r²SCAN gives HgNCl in P2₁/c (pressure: 4 GPa) a mh* (harmonic average over directions) of 0.452 m_0.

LDA predicts that scheelite-type CaMoO4 in I41/a (remark: doubtful) has a mh* (harmonic average over directions) of 2.006 m_0.

r²SCAN predicts that an ultrathin sheet of V₂MoO₈ (+0.5% uniaxial strain along the shortest lattice vector) has a mh* (harmonic average over directions) of 5.472 m_0, a strain energy Es of 0.173 meV/atom and a uniaxial stress as force per unit width (positive for tension) of 0.323 N/m.

PBEsol predicts that CdZn₂S₃ in P3m1 has a mh* (harmonic average over directions) of 0.383 m_0.

revPBE+D3(BJ) predicts that Ca₄SO₃ in Pm-3m has a mh* (harmonic average over directions) of 0.752 m_0, a Voigt–Reuss–Hill shear modulus of 63.46 GPa, a Young's modulus (Voigt–Reuss–Hill average) of 153.1 GPa, a polycrystalline Poisson's ratio ν (Hill average) of 0.206, a longitudinal sound speed in the polycrystalline material of 7.449 km s⁻¹ and a transverse sound velocity vt of the polycrystalline aggregate of 4.533 km s⁻¹.

r²SCAN gives MgHgS2 in P-4m2 (+2% biaxial strain in the (001) plane, other dimensions held) a mh* (harmonic average over directions) of 0.412 m_0, a strain energy Es of 7.233 meV/atom and an average of the two in-plane principal stresses (tension taken as positive) of 2.373 GPa.

PBEsol gives LiF (remark: doubtful) a mh* (harmonic average over directions) of 2.302 m_0.

r²SCAN predicts that ordered Rb₀.₅Li₀.₅I in P4/mmm has a mh* (harmonic average over directions) of 0.942 m_0.

mBJ predicts that ceria (CeO2) in Fm-3m (+0.75% biaxial strain in the (001) plane) (remark: doubtful) has a mh* (harmonic average over directions) of 1.649 m_0.

PBEsol gives RbN₃ in P4/mmm (pressure: 8 GPa) (remark: doubtful) a mh* (harmonic average over directions) of 1.583 m_0.

PBEsol predicts that perovskite CsCdF₃ (+2% equibiaxial strain in (001)) (remark: doubtful) has a mh* (harmonic average over directions) of 0.938 m_0.

PBEsol+D3(BJ) gives a sheet of InGaSe2 in P-3m1 (2 layers) a mh* (harmonic average over directions) of 2.256 m_0.

LDA predicts that BaMg2BiAs in C2/m has a mh* (harmonic average over directions) of 0.174 m_0 and an enthalpy of mixing ΔH_mix from the P-3m1 end members BaMg₂Bi₂ and BaMg₂As₂ of 22.96 meV/atom.

WC predicts that Ag2PtCl6 in Fm-3m has a mh* (harmonic average over directions) of 1.642 m_0.

PBEsol gives ZrTiO4 in Pmma (+1.5% uniaxial strain along [010]) a mh* (harmonic average over directions) of 1.704 m_0, a strain energy Es of 1.935 meV/atom and a uniaxial stress σ (positive in tension) of 3.465 GPa.

LDA gives ordered In₀.₅Al₀.₅P in P3m1 (+1% uniaxial deformation along [1-100]) a mh* (harmonic average over directions) of 0.247 m_0.

PBE gives BaSrHfTiO₆ in Pmmm (+1.5% strain along [001], no Poisson relaxation) (remark: doubtful) a mh* (harmonic average over directions) of 1.303 m_0.

PBEsol predicts that ordered Hf₀.₇₅Zr₀.₂₅O₂ in P2/m has a mh* (harmonic average over directions) of 1.944 m_0.

rev-vdW-DF2 predicts that YGa₃Al₂N₆ in Cm has a mh* (harmonic average over directions) of 1.161 m_0.

PW91 gives BeZnS₂ in P-4m2 (+0.5% uniaxial deformation along [100]) a mh* (harmonic average over directions) of 0.447 m_0.

r2SCAN+rVV10 gives InB₂N₃ in P6₃/mcm a mh* (harmonic average over directions) of 1.091 m_0.

PBE predicts that γ-Sn₃N₄ (pressure: 3 GPa) (remark: doubtful) has a mh* (harmonic average over directions) of 0.832 m_0.

r²SCAN predicts that LiZnP in F-43m (pressure: 12 GPa) has a mh* (harmonic average over directions) of 0.243 m_0.

PBEsol gives ordered Sc₀.₅Al₀.₅N in R3m (-0.5% uniaxial deformation along [1-100]) (remark: doubtful) a mh* (harmonic average over directions) of 2.186 m_0.

PBEsol gives TiNiGe half-Heusler (pressure: 6 GPa) a mh* (harmonic average over directions) of 0.879 m_0.

GLLB-SC gives an ultrathin sheet of δ-GaSe in P6₃mc (3 layers thick) a mh* (harmonic average over directions) of 1.826 m_0.

PBEsol predicts that zinc-blende InP in F-43m (-2.4% uniaxial strain along [110]) has a mh* (harmonic average over directions) of 0.109 m_0, a Voigt–Reuss–Hill shear modulus of 32.13 GPa, a Young's modulus (Voigt–Reuss–Hill average) of 83.65 GPa, a strain energy Es of 4.295 meV/atom and a uniaxial stress σ (positive in tension) of -2.223 GPa. In the lab, unstrained InP (F-43m) shows a shear modulus of 34.3 GPa (isotropic average of measured elastic constants) and a Young's modulus of 86 GPa. In the lab, unstrained InP (zincblende, F-43m) shows a hole mass of 0.6 m_e.

PBEsol predicts that Li₈Te₃O in Pm-3m has a mh* (harmonic average over directions) of 0.606 m_0 and a highest zone-center phonon frequency of the computed cell of 488.8 cm^-1.

vdW-DF-cx predicts that layered LiNbO₂ has a mh* (harmonic average over directions) of 0.673 m_0.

LAK predicts that ordered Ge₀.₅Si₀.₅O₂ in Pmmm has a mh* (harmonic average over directions) of 1.387 m_0.

LDA gives HfSiC2 in P63mc a mh* (harmonic average over directions) of 1.128 m_0.

PBEsol gives Ba₃AlAs₃ in Cmce (+3% equibiaxial strain in (001)) a mh* (harmonic average over directions) of 0.967 m_0 and an average of the two in-plane principal stresses (tension taken as positive) of 2.176 GPa.